When GeTaN3 (C2/m) is calculated with r2SCAN, the density is 8.49 g cm⁻³, the E_compound − E_competing phases is 89 meV/atom and the atomization energy per atom is 5.91 eV atom⁻¹.
As measured, GdAlO3 (Pnma) has a formation enthalpy of -1785 kJ/mol, or -3.7001 eV/atom (perovskite, 298 K). When GdAlO3 perovskite is calculated with r2SCAN, the heat of formation is -3.6 eV atom⁻¹.
We ran vdW-DF-cx on the (10-11) surface of Ta2N (P-31m) (13.4 Å film) (remark: doubtful: it includes the strain energy of another functional's geometry) and found that its γ_surf is 3.5 J/m².
We ran r2SCAN on La2Ni4Ge3P (P-4m2) and found that its shortest Ni–Ge bond length is 2.34 Å, its shortest Ni–P bond length is 2.34 Å and its shortest La–Ge bond length is 3.15 Å.
When Ag2GeP2 (I-42d) is calculated with r2SCAN + SOC (remark: The undoped crystal's own electrons and holes change the coefficient by 10 μV/K or more up to 10¹⁹ per cm³ at 300 K, up to 10¹⁹ at 600 K and up to 10²⁰ at 900 K, and the second set's often at heavier doping and lower temperature too. Those values, of which some even have their sign reversed, hang on the overlap, and on giving electrons and holes the same relaxation time. r2SCAN can close a real gap. HSE06 gives these bands a gap of 0.19 eV), the intrinsic Seebeck coefficient at 300 K is -2 μV K⁻¹, the intrinsic Seebeck coefficient at 600 K is -8 μV K⁻¹ and the intrinsic Seebeck coefficient at 900 K is -15 μV K⁻¹.
We ran r2SCAN+U on ZnMn2O6 (P-31m) (at 300 K) and found that its median mean free path of heat-carrying phonons is 19 nm, its median phonon group velocity (heat-carrying modes) is 3.5 km/s and its median phonon lifetime (heat-carrying modes) is 5.3 ps.
We ran r2SCAN+rVV10 on Na2C12(BH4) (P3m1) and found that its sliding barrier ΔE_slide is 2.19 meV Å⁻² and its barrier height for layer gliding (at the higher-barrier gap where there are two) is 2.19 meV Å⁻².
Experimentally, Cu[B(OH)4]Cl (P4/n) has a density of 2.81 g/cm³ (bandylite, from X-ray cell). We ran r2SCAN on Cu[B(OH)4]Cl (P4/n) and found that its distance to the convex hull is 3 meV/atom, its atomization energy per atom is 4.26 eV atom⁻¹ and its density is 2.77 g cm⁻³.
When valence-band holes in Cs2LiScCl6 (R-3m) is calculated with r2SCAN + SOC, the thermoelectric power (TEP) at 900 K with doping of 1e+18 per cubic centimetre is 852 μV K⁻¹, the thermoelectric power (TEP) at 900 K with doping of 1e+19 per cubic centimetre is 653 μV K⁻¹, the thermoelectric power (TEP) at 900 K with doping of 1e+20 per cubic centimetre is 456 μV K⁻¹ and the thermoelectric power (TEP) at 900 K with doping of 1e+21 per cubic centimetre is 265 μV K⁻¹.
When a dilute Mg solute in η-AuSn4 (Ccce) is calculated with r2SCAN (remark: it replaces Sn), the heat of solution ΔH_sol at the solubility limit is 0.45 eV and the relaxation volume ΔV_rel is -6.0 Å³ per solute atom.
When AgBi2Cu3O7 (P2/m) (gap: HSE06) is calculated with Meep, on r2SCAN, the mask's best-focus shift between two pitches is 6.2 nm and the dense L/S contrast of the mask is 99.1 %.
When NbCo2Ir (P4/mmm) is calculated with r2SCAN, the mean Co spin magnetic moment including the spin polarization it induces is 0.80 Bohr magnetons.
When Ti3Sn (Pmmn) is calculated with r2SCAN, the electric field gradient (EFG) Vzz at tin nuclei is 3.15 ×10²¹ V/m² and the asymmetry parameter of the electric field gradient at Sn is 0.88.
We ran r2SCAN+U on Li2Ni(PO4)2 (Cm) and found that its shortest P–O bond length is 1.53 Å, its shortest Li–O bond length is 1.93 Å and its shortest Ni–O bond length is 1.99 Å.
We ran GAM on ordered Cd0.25Zn0.75Se0.75Te0.25 (Imm2) and found that its me* is 0.07 m_0.
Measurements on IrAl (Pm-3m) find a formation enthalpy of -185.5 kJ/mol (powder, direct synthesis calorimetry). We ran PBE0 on B2 IrAl and found that its heat of formation is -1.2 eV atom⁻¹.
We ran r2SCAN on Ca2NbN3 (Cmc21) (at 300 kelvin) and found that its κL,a is 13 W/m·K, its b-axis lattice thermal conductivity is 15 W/m·K and its lattice part of the thermal conductivity along c is 22 W/m·K.
When Sn5GeSe6 (C2/m) is calculated with r2SCAN+rVV10, the total solar absorptance of an opaque surface is 40 %, the light transmittance τv of a 10 nm layer is 8 %, the width of the hyperbolic frequency range is 0.00 eV and the mean ε2 over 800–2500 nm (interband only, no Drude term) is 23.
We ran HSE06+BSE on MgCaO2 (R-3m) (in the unit cell of MgCdO2) and found that its binding energy E_bind of the lowest momentum-direct exciton is 0.698 eV, its energy of the first bright exciton is 5.893 eV and its BSE refractive index at 589 nm is 1.894.
We ran r2SCAN+rVV10 on chalcopyrite CuAlTe2 and found that its bulk modulus K is 59 GPa.
When a two-dimensional structure of Co2TeO3Cl2 (P21/m) (thickness of 2 layers) is calculated with rVV10, the cleavage energy is 0.8 J/m².
We ran r2SCAN+rVV10 shifted to the HSE06 gap on C11H20Cl3NO3 (P21) and found that its long-wavelength index of refraction is 1.60, its ε∞ is 2.56, its n at 589 nm is 1.61, its zero-frequency electronic birefringence Δn(0) is 0.037, its optical birefringence at 589 nm is 0.039 and its constringence is 62.
When alpha-Zn3V2O8 is calculated with r2SCAN+rVV10, the heat of formation is -2.2 eV atom⁻¹.
When RhPdO2 (R-3m) (-0.8% [0001] uniaxial strain) is calculated with SOGGA, the density of electronic states g(E) within roughly 0.2 eV on either side of the Fermi level is 0.160 states/eV per atom, the ⟨vF⟩ is 5.473 10⁵ m/s, the E(ε) − E(0) is 0.671 meV/atom and the uniaxial stress (tension positive) is -2.298 GPa.